Simulation summary

Q: What does r²SCAN give for Fe21P6W2 (space group Fm-3m)?
A: The convex hull distance ΔE_hull is 83 meV per atom, the cohesive energy (E_coh) is 4.76 eV/atom, the density of states at the Fermi level is 0.61 per eV per atom, the band value of the electronic specific heat coefficient is 41.8 mJ/(mol K²), the theoretical density is 8.52 g cm⁻³ and the SOC-corrected formation energy is -0.133 eV/atom.

Task: estimate the r²SCAN result for NaNp2S3 (space group Immm).
Answer: convex hull distance ΔE_hull 35 meV per atom, cohesive energy (E_coh) 5.05 eV/atom, density of states at the Fermi level 0.42 per eV per atom, band value of the electronic specific heat coefficient 5.94 mJ/(mol K²), theoretical density 7.04 g cm⁻³ and SOC-corrected formation energy -1.825 eV/atom

Q: What does r²SCAN+rVV10 give for Bi5In5Mg2 (space group C2/m)?
A: The convex hull distance ΔE_hull is 71 meV per atom, the cohesive energy (E_coh) is 2.51 eV/atom, the density of states at the Fermi level is 0.32 per eV per atom, the band value of the electronic specific heat coefficient is 9.1 mJ/(mol K²), the theoretical density is 7.78 g cm⁻³ and the SOC-corrected formation energy is -0.033 eV/atom.

Q: What does r²SCAN give for MoNb7 (space group I4/mmm)?
A: The convex hull distance ΔE_hull is 11 meV per atom, the cohesive energy (E_coh) is 6.36 eV/atom, the density of states at the Fermi level is 1.23 per eV per atom, the band value of the electronic specific heat coefficient is 23.12 mJ/(mol K²) and the theoretical density is 8.77 g cm⁻³.

Task: estimate the r²SCAN result for Al4IrY (space group Pmma).
Answer: convex hull distance ΔE_hull 99 meV per atom, cohesive energy (E_coh) 5.01 eV/atom, density of states at the Fermi level 0.25 per eV per atom, band value of the electronic specific heat coefficient 3.54 mJ/(mol K²), theoretical density 5.95 g cm⁻³ and SOC-corrected formation energy -0.731 eV/atom

Task: estimate the r²SCAN result for CoSnY3 (space group P21/m).
Answer: convex hull distance ΔE_hull 43 meV per atom, cohesive energy (E_coh) 4.54 eV/atom, density of states at the Fermi level 0.44 per eV per atom, band value of the electronic specific heat coefficient 5.20 mJ/(mol K²), theoretical density 5.72 g cm⁻³ and SOC-corrected formation energy -0.470 eV/atom

Q: What does r²SCAN give for FeNi4Al (space group C2/m)?
A: The convex hull distance ΔE_hull is 86 meV per atom, the cohesive energy (E_coh) is 4.71 eV/atom, the density of states at the Fermi level is 0.63 per eV per atom, the band value of the electronic specific heat coefficient is 8.88 mJ/(mol K²) and the theoretical density is 7.89 g cm⁻³.

Task: estimate the r²SCAN result for Au5As3 (space group Amm2).
Answer: convex hull distance ΔE_hull 95 meV per atom, cohesive energy (E_coh) 3.15 eV/atom, density of states at the Fermi level 0.27 per eV per atom, band value of the electronic specific heat coefficient 5.12 mJ/(mol K²), theoretical density 12.86 g cm⁻³ and SOC-corrected formation energy 0.068 eV/atom

Task: estimate the r²SCAN result for La2RuY2 (space group C2/m).
Answer: convex hull distance ΔE_hull 66 meV per atom, cohesive energy (E_coh) 4.65 eV/atom, density of states at the Fermi level 0.93 per eV per atom, band value of the electronic specific heat coefficient 11.00 mJ/(mol K²) and theoretical density 5.75 g cm⁻³

Q: What does r²SCAN give for Ir2LaTiZn (space group I-4m2)?
A: The convex hull distance ΔE_hull is 60 meV per atom, the cohesive energy (E_coh) is 5.60 eV/atom, the density of states at the Fermi level is 0.48 per eV per atom, the band value of the electronic specific heat coefficient is 5.65 mJ/(mol K²), the theoretical density is 11.01 g cm⁻³ and the SOC-corrected formation energy is -0.720 eV/atom.

Task: estimate the r²SCAN result for MoRh7 (space group Fm-3m).
Answer: convex hull distance ΔE_hull 56 meV per atom, cohesive energy (E_coh) 5.56 eV/atom, density of states at the Fermi level 1.01 per eV per atom, band value of the electronic specific heat coefficient 19.12 mJ/(mol K²) and theoretical density 12.2 g cm⁻³

Q: What does r²SCAN give for Ba2In3MgPt2 (space group Cm)?
A: The convex hull distance ΔE_hull is 19 meV per atom, the cohesive energy (E_coh) is 3.81 eV/atom, the density of states at the Fermi level is 0.43 per eV per atom, the band value of the electronic specific heat coefficient is 8.08 mJ/(mol K²), the theoretical density is 8.01 g cm⁻³ and the SOC-corrected formation energy is -0.748 eV/atom.

Task: estimate the r²SCAN result for Co2IrZr5 (space group I4/mcm).
Answer: convex hull distance ΔE_hull 66 meV per atom, cohesive energy (E_coh) 6.01 eV/atom, density of states at the Fermi level 0.88 per eV per atom, band value of the electronic specific heat coefficient 16.56 mJ/(mol K²), theoretical density 8.64 g cm⁻³ and SOC-corrected formation energy -0.384 eV/atom

Task: estimate the r²SCAN result for Ce2NOS (space group P3m1).
Answer: convex hull distance ΔE_hull 0.0 meV per atom, cohesive energy (E_coh) 6.39 eV/atom, density of states at the Fermi level 0.95 per eV per atom, band value of the electronic specific heat coefficient 11.20 mJ/(mol K²) and theoretical density 6.22 g cm⁻³

Q: What does r²SCAN+rVV10 give for Ca4Ag3Bi8 (space group P-4m2)?
A: The convex hull distance ΔE_hull is 85 meV per atom, the cohesive energy (E_coh) is 3.02 eV/atom, the density of states at the Fermi level is 0.54 per eV per atom, the band value of the electronic specific heat coefficient is 19.2 mJ/(mol K²), the theoretical density is 8.55 g cm⁻³ and the SOC-corrected formation energy is -0.455 eV/atom.

Q: What does r²SCAN give for CaPd3Rh4O12 (space group Im-3)?
A: The convex hull distance ΔE_hull is 73 meV per atom, the cohesive energy (E_coh) is 4.55 eV/atom, the density of states at the Fermi level is 0.56 per eV per atom, the band value of the electronic specific heat coefficient is 26.2 mJ/(mol K²) and the theoretical density is 7.52 g cm⁻³.

Task: estimate the r²SCAN result for Cu2Y3Zn7 (space group R-3m).
Answer: convex hull distance ΔE_hull 53 meV per atom, cohesive energy (E_coh) 2.88 eV/atom, density of states at the Fermi level 0.54 per eV per atom, band value of the electronic specific heat coefficient 15.4 mJ/(mol K²) and theoretical density 6.82 g cm⁻³

Task: estimate the r²SCAN+rVV10 result for HfS2Se4Ta2 (space group Pm).
Answer: convex hull distance ΔE_hull 87 meV per atom, cohesive energy (E_coh) 5.63 eV/atom, density of states at the Fermi level 0.21 per eV per atom, band value of the electronic specific heat coefficient 4.32 mJ/(mol K²), theoretical density 7.59 g cm⁻³ and SOC-corrected formation energy -1.144 eV/atom

Q: What does r²SCAN give for Ru6SnTa5 (space group P2/m)?
A: The convex hull distance ΔE_hull is 42 meV per atom, the cohesive energy (E_coh) is 7.11 eV/atom, the density of states at the Fermi level is 0.54 per eV per atom, the band value of the electronic specific heat coefficient is 15.4 mJ/(mol K²), the theoretical density is 14.28 g cm⁻³ and the SOC-corrected formation energy is -0.378 eV/atom.

Task: estimate the r²SCAN result for CCeSi2W2 (space group P4/mmm).
Answer: convex hull distance ΔE_hull 0.0 meV per atom, cohesive energy (E_coh) 6.59 eV/atom, density of states at the Fermi level 0.42 per eV per atom, band value of the electronic specific heat coefficient 5.88 mJ/(mol K²), theoretical density 10.02 g cm⁻³ and SOC-corrected formation energy -0.437 eV/atom

Q: What does r²SCAN+rVV10 give for BaTe3 (space group Pmma)?
A: The convex hull distance ΔE_hull is 69 meV per atom, the cohesive energy (E_coh) is 3.45 eV/atom, the density of states at the Fermi level is 0.13 per eV per atom, the band value of the electronic specific heat coefficient is 1.24 mJ/(mol K²), the theoretical density is 5.89 g cm⁻³ and the SOC-corrected formation energy is -1.013 eV/atom.

Q: What does r²SCAN give for AgSc2Y (space group Pnma)?
A: The convex hull distance ΔE_hull is 61 meV per atom, the cohesive energy (E_coh) is 3.86 eV/atom, the density of states at the Fermi level is 0.78 per eV per atom, the band value of the electronic specific heat coefficient is 7.32 mJ/(mol K²) and the theoretical density is 4.83 g cm⁻³.

Task: estimate the r²SCAN result for Y2Pd3AgAl4 (space group P-4m2).
Answer: convex hull distance ΔE_hull 65 meV per atom, cohesive energy (E_coh) 4.54 eV/atom, density of states at the Fermi level 0.64 per eV per atom, band value of the electronic specific heat coefficient 15.0 mJ/(mol K²) and theoretical density 6.32 g cm⁻³

Task: estimate the r²SCAN+U result for Tl4AgNp3O12 (space group Im-3m).
Answer: convex hull distance ΔE_hull 48 meV per atom, density of states at the Fermi level 0.28 per eV per atom, band value of the electronic specific heat coefficient 13.0 mJ/(mol K²), theoretical density 9.51 g cm⁻³ and DOS at the Fermi level (SOC included) 0.26 per eV per atom

Q: What does r²SCAN give for AlAu2Sr (space group Pnma)?
A: The convex hull distance ΔE_hull is 45 meV per atom, the cohesive energy (E_coh) is 3.77 eV/atom, the density of states at the Fermi level is 0.28 per eV per atom, the band value of the electronic specific heat coefficient is 2.68 mJ/(mol K²), the theoretical density is 9.48 g cm⁻³ and the SOC-corrected formation energy is -0.724 eV/atom.

Task: estimate the r²SCAN result for PS3Y4 (space group I4/mmm).
Answer: convex hull distance ΔE_hull 0.0 meV per atom, cohesive energy (E_coh) 5.81 eV/atom, density of states at the Fermi level 0.37 per eV per atom, band value of the electronic specific heat coefficient 7.04 mJ/(mol K²) and theoretical density 4.65 g cm⁻³

Q: What does r²SCAN give for Ir2LaZn9 (space group I41/amd)?
A: The convex hull distance ΔE_hull is 0.0 meV per atom, the cohesive energy (E_coh) is 2.98 eV/atom, the density of states at the Fermi level is 0.41 per eV per atom, the band value of the electronic specific heat coefficient is 11.6 mJ/(mol K²), the theoretical density is 9.68 g cm⁻³ and the SOC-corrected formation energy is -0.354 eV/atom.

Task: estimate the r²SCAN result for AgCo6La12 (space group Im-3).
Answer: convex hull distance ΔE_hull 61 meV per atom, cohesive energy (E_coh) 4.15 eV/atom, density of states at the Fermi level 0.90 per eV per atom, band value of the electronic specific heat coefficient 40.5 mJ/(mol K²) and theoretical density 6.73 g cm⁻³

Q: What does r²SCAN give for Co2PdTi5Zr2 (space group P4/mbm)?
A: The convex hull distance ΔE_hull is 52 meV per atom, the cohesive energy (E_coh) is 5.09 eV/atom, the density of states at the Fermi level is 1.06 per eV per atom, the band value of the electronic specific heat coefficient is 25.0 mJ/(mol K²) and the theoretical density is 6.45 g cm⁻³.

Task: estimate the r²SCAN result for Rh3Sb2Sn2 (space group P21/c).
Answer: convex hull distance ΔE_hull 80 meV per atom, cohesive energy (E_coh) 4.42 eV/atom, density of states at the Fermi level 0.44 per eV per atom, band value of the electronic specific heat coefficient 7.35 mJ/(mol K²), theoretical density 8.95 g cm⁻³ and SOC-corrected formation energy -0.429 eV/atom

Q: What does r²SCAN give for Ni4Sb3Se5 (space group R3)?
A: The convex hull distance ΔE_hull is 42 meV per atom, the cohesive energy (E_coh) is 3.52 eV/atom, the density of states at the Fermi level is 0.51 per eV per atom, the band value of the electronic specific heat coefficient is 14.4 mJ/(mol K²), the theoretical density is 7.47 g cm⁻³ and the SOC-corrected formation energy is -0.278 eV/atom.

Q: What does r²SCAN+rVV10 give for PtTe2 (space group Cmcm)?
A: The convex hull distance ΔE_hull is 69 meV per atom, the cohesive energy (E_coh) is 4.07 eV/atom, the density of states at the Fermi level is 0.33 per eV per atom, the band value of the electronic specific heat coefficient is 2.31 mJ/(mol K²), the theoretical density is 10.07 g cm⁻³ and the SOC-corrected formation energy is -0.329 eV/atom.
As measured, PtTe2 (P-3m1) has a formation enthalpy of -81 kJ/mol (powder, 298.15 K, calorimetry). As measured, PtTe2 (moncheite, P-3m1) has a density of 10.16 g/cm³.